First-principles data

According to DFT (r2SCAN), cesium copper tribromide [I4/mmm, no. 139] (uniaxial [001] strain of +2.4%) has a calculated bandgap energy of 0.22 eV. Measurements on unstrained CsCuBr3 (orthorhombic, face-sharing octahedral dimers, C2221) find a band gap of 1.8 eV (powder, 300 K, diffuse reflectance UV-Vis).
At the DFT (r2SCAN) level, La2Pd2SbAs [P-6m2, no. 187] shows a calculated bandgap energy of 0.00 eV.